Calculated properties

1. Mg2VN3 [Cmc21]: DFT-r2SCAN flatness of the equilibrium crystal shape 1.21, area fraction of the dominant facet family in the Wulff shape 35 %, weighted surface energy of the Wulff shape 1.69 J m-2, E_f of a 5 nm nanoparticle -0.989 eV/atom
2. monoclinic Li2ScSbSe4 [P2/m]: DFT-r2SCAN DOS effective mass md* of the conduction band 1.4 m₀, CB effective density of states at 300 K 4.2e+19 per cm³, energy distance from the lowest conduction band to the next 0.20 eV, hole effective mass mh* 0.31 m₀, DOS effective mass m*_DOS (holes) 0.42 m₀, effective density of states in the valence band at 300 K 6.9e+18 per cm³
3. monoclinic H8Ni3P2O12 [P21/c]: DFT-r2SCAN lowest optical-branch frequency at the BZ center (negative for an imaginary mode) 89.14 cm⁻¹
4. monoclinic RbEuAsS3 [P21/c]: r2SCAN+rVV10 bulk modulus divided by modulus of rigidity 1.99, compressional wave velocity 3.23 km/s, vt 1.77 km/s, average sound velocity 1.97 km/s, Debye temperature (ΘD) 198 K, lower limit of lattice thermal conductivity 0.43 W m-1 K-1
5. orthorhombic Ga2SiO4F2 [Pnma], at T = 600 K: DFT-r2SCAN phononic part of the thermal conductivity for heat flow along the crystallographic a axis 6.0 W m-1 K-1, κ_lat (b axis) 5.4 W m-1 K-1, lattice thermal conductivity along the c axis 5.7 W m-1 K-1
6. cubic Ca3MgGa [Pm-3m]: DFT-r2SCAN imaginary dielectric function ε2 (interband only) at 0.5 eV 60, imaginary dielectric function ε2 (interband only) at 0.75 eV 49, imaginary dielectric function ε2 (interband only) at 1 eV 30, imaginary dielectric function ε2 (interband only) at 1.25 eV 20, imaginary dielectric function ε2 (interband only) at 1.5 eV 16, imaginary dielectric function ε2 (interband only) at 2 eV 6.1
7. Sr2ZnFeO6 [Fm-3m]: r2SCAN+U average volume per atom 11.6 A^3/atom
8. tetragonal BaMnO2 [I-42d]: DFT-r2SCAN average volume per atom 16.5 A^3/atom
9. monoclinic Pb3O4 [P21/c]: DFT-r2SCAN (remark: doubtful: it includes the strain energy of another functional's geometry) ΔEf -1.12 eV/atom [experiment: Pb3O4 (P42/mbc): formation enthalpy -718.6 kJ/mol (298 K, Kubaschewski thermochemical tables)]
10. TaSbO4 [Pna21]: DFT-r2SCAN calculated energy gap of the non-polar reference 3.43 eV
11. half-Heusler NbCoSn: DFT-r2SCAN calculated band gap Eg 1.17 eV
12. monoclinic GaAl3N3As [Pm], uniaxial ε_[100] = +1.6%, ε⊥ = 0: DFT-r2SCAN lowest optical-branch frequency at the BZ center (negative for an imaginary mode) 98.20 cm⁻¹
13. hexagonal PtS2 [P63mc], +1.6% (0001) biaxial strain: PBEsol on HSE06 bands with spin–orbit coupling spherically averaged electron mobility μn (300 K) 559.5 cm2/V·s, mean mobility of electrons parallel to the strained plane at T = 300 K 590.7 cm2/V·s, mobility of electrons along the normal to the strained plane at T = 300 K 497.0 cm2/V·s, direction-averaged hole drift mobility at 300 K 54.37 cm2/V·s, mean in-plane hole mobility at 300 K (plane of strain) 50.44 cm2/V·s, hole drift mobility perpendicular to the plane of strain (T = 300 K) 62.25 cm2/V·s
14. rhombohedral Sc4CoNi2Pd [R-3m]: DFT-r2SCAN ΔEf -0.53 eV/atom
15. Co2VSi [P4/mmm]: DFT-r2SCAN (ρλ)_max (worst transport axis) 16.0 ×10⁻¹⁶ Ω m²
16. (NH4)2TiF6 [P-3m1]: DFT-HSE06 calculated band gap Eg 7.14 eV